Zr2TaHfN4 (No. 187), at the lattice parameters of Zr2TaNbN4 by PBEsol => ρab (phonon-limited, 300 K) 51.64 micro-ohm cm, phonon contribution to the c-axis resistivity at 300 K 14.30 micro-ohm cm, electron-phonon coupling constant λ 0.622, electron MFP at 300 K 5.370 nm
PtCoO2 (R-3m), +1.5% biaxial strain in the (0001) plane by PBEsol => ρab (phonon-limited, 300 K) 2.581 micro-ohm cm, phonon contribution to the c-axis resistivity at 300 K 9440 micro-ohm cm, electron-phonon coupling constant λ 0.065, electron MFP at 300 K 55.04 nm; vs measured: unstrained PtCoO2 (delafossite 3R, R-3m): resistivity 1.8 μΩ cm (single crystal, in the basal plane, 295 K, electrical transport); unstrained PtCoO2 (delafossite, R-3m): resistivity 2.1 μΩ cm (single crystal, in the basal plane, 295 K, four-probe a.c. transport)
AlCu3 (P-6m2) by PBEsol => ρab (phonon-limited, 300 K) 4.846 micro-ohm cm, phonon contribution to the c-axis resistivity at 300 K 3.378 micro-ohm cm, electron MFP at 300 K 26.92 nm
hafnium indium carbide MAX phase by PBEsol => ρab (phonon-limited, 300 K) 8.746 micro-ohm cm, phonon contribution to the c-axis resistivity at 300 K 40.88 micro-ohm cm, electron-phonon coupling constant λ 0.156, electron MFP at 300 K 17.36 nm; vs measured: resistivity 19 μΩ cm (300 K)
hcp scandium (No. 194) by r2SCAN => ρab (phonon-limited, 300 K) 84.45 micro-ohm cm, phonon contribution to the c-axis resistivity at 300 K 34.53 micro-ohm cm, electron-phonon coupling constant λ 0.630, electron MFP at 300 K 1.870 nm; vs measured: resistivity 70.9 μΩ cm (in the basal plane, 295 K, handbook value), resistivity 28.7 μΩ cm (α, hcp, along c, 298 K)
V2C (P-3m1) by r2SCAN => ρab (phonon-limited, 300 K) 24.34 micro-ohm cm, phonon contribution to the c-axis resistivity at 300 K 20.27 micro-ohm cm, electron-phonon coupling constant λ 0.169, electron MFP at 300 K 11.14 nm
tantalum monophosphide (TaP) (No. 194) by PBEsol => ρab (phonon-limited, 300 K) 29.25 micro-ohm cm, phonon contribution to the c-axis resistivity at 300 K 26.03 micro-ohm cm, electron MFP at 300 K 8.500 nm; vs measured: TaP (I41md): resistivity 77.98 μΩ cm (single crystal, in the basal plane, 300 K, dc transport in a PPMS)
NbWCN (P3m1) by PBEsol (remark: doubtful) => ρab (phonon-limited, 300 K) 20.68 micro-ohm cm, phonon contribution to the c-axis resistivity at 300 K 29.42 micro-ohm cm, electron-phonon coupling constant λ 0.112, electron MFP at 300 K 20.54 nm